NaLaO2 [R-3m] | HSE06@PBE | theoretical E_gap: 5.49 eV
tetragonal AsB₂Sb [P4̄m2] | DFT-PBEsol (remark: without LO-TO splitting) | ω_max(Γ): 673 cm-1
rhombohedral CuS₂ [R3̄m] | r2SCAN+rVV10 | V/N: 16.9 Å3/atom; vs experimental value: CuS2 (P21): volume 15.50 Å³/atom (293 K, diffraction)
tetragonal AlB₂P₂Sb [I4̄m2] | PET-OMAD-S (machine-learned potential) | bulk modulus: 107 GPa